Task: estimate the DFT (r2SCAN) result for La6Al2C (space group Fm-3m).
Answer: bulk modulus B0 40 GPa

Task: estimate the DFT (r2SCAN) result for cubic Al4Fe7Ge6 (space group Im-3m).
Answer: bulk modulus B0 137 GPa

Q: What does DFT (r2SCAN) give for tetragonal AgAu4Mg2Zn (space group P4/mmm)?
A: The bulk modulus B0 is 110 GPa.

Q: What does DFT (r2SCAN) give for triclinic As2Cu5O12 (space group P-1)?
A: The bulk modulus B0 is 73 GPa.

Q: What does DFT (r2SCAN) give for HfGa2-type Al2Ti?
A: The bulk modulus B0 is 118 GPa.

Task: estimate the DFT (r2SCAN) result for cubic AlBaNbO6Sr (space group F-43m).
Answer: bulk modulus B0 180 GPa

Q: What does hybrid DFT (HSE06) give for cubic GaPd7 (space group Fm-3m)?
A: The bulk modulus B0 is 175 GPa.

Task: estimate the DFT (r2SCAN) result for Ti2MoFe5B2 (space group P4/mbm).
Answer: bulk modulus B0 273 GPa

Q: What does r2SCAN+rVV10 give for Cs8Ga27Sb19 (space group R3)?
A: The bulk modulus B0 is 45 GPa.

Task: estimate the DFT (r2SCAN) result for orthorhombic AlCaFO4Sr2 (space group Fmmm).
Answer: bulk modulus B0 106 GPa

Q: What does DFT-PBEsol give for orthorhombic Al6As3P2Sb (space group Pmm2)?
A: The bulk modulus B0 is 73 GPa.

Task: estimate the PET-OMat, Reuss's bound at 300 K, on a structure that the potential relaxed and DFT didn't result for olivine-type Al2BeO4.
Answer: bulk modulus B0 203 GPa
When Al2BeO4 (Pnma) is measured, the bulk modulus is 242 GPa.

Task: estimate the DFT (r2SCAN) result for orthorhombic Au4Ba3Sr3 (space group Amm2).
Answer: bulk modulus B0 29 GPa

Task: estimate the r2SCAN+rVV10 result for monoclinic Cd(H2PO4)2·2H2O (space group P2_1/c).
Answer: bulk modulus B0 45 GPa

Task: estimate the DFT (r2SCAN) result for tetragonal CuMoZn2 (space group P4/mmm).
Answer: bulk modulus B0 165 GPa

Q: What does AM05, Reuss's bound, as under hydrostatic pressure give for siderite (CFeO3) (space group R-3c)?
A: The bulk modulus B0 is 111 GPa.
In the lab, CFeO3 (R-3c) shows a bulk modulus of 117 GPa.

Task: estimate the DFT (r2SCAN) result for Y8RhZn2 (space group C2/m).
Answer: bulk modulus B0 53 GPa

Q: What does DFT-PBEsol give for rhombohedral IrLa2Te (space group R-3m)?
A: The bulk modulus B0 is 71 GPa.

Q: What does DFT (r2SCAN) give for orthorhombic Al2Au4Y3 (space group Amm2)?
A: The bulk modulus B0 is 103 GPa.

Q: What does r2SCAN+U give for rhombohedral O3ScTi (space group R-3)?
A: The bulk modulus B0 is 195 GPa.

Q: What does DFT (r2SCAN) give for orthorhombic Te2ZnZr (space group Amm2)?
A: The bulk modulus B0 is 60 GPa.

Q: What does DFT (r2SCAN) give for Ta4WMn5 (space group P4/mmm)?
A: The bulk modulus B0 is 265 GPa.

Task: estimate the DFT (r2SCAN) result for tetragonal Al4CuY5 (space group P4/mmm).
Answer: bulk modulus B0 67 GPa

Q: What does r2SCAN+rVV10 give for monoclinic Ag2In2Se3Te (space group C2)?
A: The bulk modulus B0 is 51 GPa.

Task: estimate the DFT (r2SCAN) result for trigonal BaSi2.
Answer: bulk modulus B0 55 GPa
Experiment gives BaSi2 (Pnma) a bulk modulus of 27.94 GPa (powder, high-pressure X-ray diffraction).

Task: estimate the r2SCAN+D4 result for rhombohedral CCl2Pa2 (space group R-3m).
Answer: bulk modulus B0 40 GPa

Q: What does r2SCAN0 give for Al (space group Fm-3m)?
A: The bulk modulus B0 is 95 GPa.
Experiment gives it a bulk modulus of 75.5 GPa (99.996% purity).

Q: What does DFT (r2SCAN) give for tetragonal CoMn2RhSi2Ti2 (space group P-4m2)?
A: The bulk modulus B0 is 239 GPa.

Q: What does DFT (r2SCAN) give for tetragonal BLa2Pt5 (space group I4mm)?
A: The bulk modulus B0 is 143 GPa.

Q: What does DFT (r2SCAN) give for cubic GdIr2 (space group Fd-3m)?
A: The bulk modulus B0 is 209 GPa.

Q: What does r2SCAN+rVV10 give for BaI2 (space group P-62m)?
A: The bulk modulus B0 is 26 GPa.

Task: estimate the DFT (r2SCAN) result for orthorhombic AgBa2Zn (space group Amm2).
Answer: bulk modulus B0 20 GPa